Q: What does r2SCAN give for K₇LiSi₈ [Pa3̄]?
A: The theoretical electronic band gap is 2.1 eV.

Q: What does r2SCAN+rVV10 give for amorphous Ge₂₃S₂₄Sb₆Se₄₇ (remark: a learned potential made the glass)?
A: The specific mass is 3.73 g/cm^3.

Q: What does r2SCAN+rVV10 give for PtSe₄ [P2₁/c]?
A: The minimum Se–Se interatomic distance is 2.36 Å and the first-neighbor distance r(Pt–Se) is 2.50 Å.

Task: estimate the r2SCAN+U result for a neutral nickel-site vacancy in Cr₂NiO₄ [Ima2] (nickel chemical potential at its upper limit).
Answer: E_f 3.3 eV

Task: estimate the optB86b-vdW result for B2 ScRh [Pm-3m].
Answer: formation energy from the elements -1.0 eV/atom
When it is measured, the formation enthalpy is -189 kJ/mol (powder, direct synthesis calorimetry).

Q: What does HSE06 give for Fe₁₃O₃₀Ti₇ [P1]?
A: The theoretical electronic band gap is 1.2 eV.

Q: What does PBEsol give for Ti2NP [P63/mmc]?
A: The near-Fermi-level density of states (DOS, window half-width ≈ 0.2 eV) is 0.261 states/eV per atom, the VRH shear modulus G is 141.5 GPa, the Hill-averaged Young's modulus is 347.7 GPa, the C11 is 347.9 GPa, the C12 is 119.3 GPa and the C13 is 148.2 GPa.

Q: What does r2SCAN give for PPd₃Sr [P4/nmm]?
A: The imaginary part of the dielectric constant due to interband transitions at 3 eV is 10 and the imaginary part of the dielectric constant due to interband transitions at 5 eV is 4.5.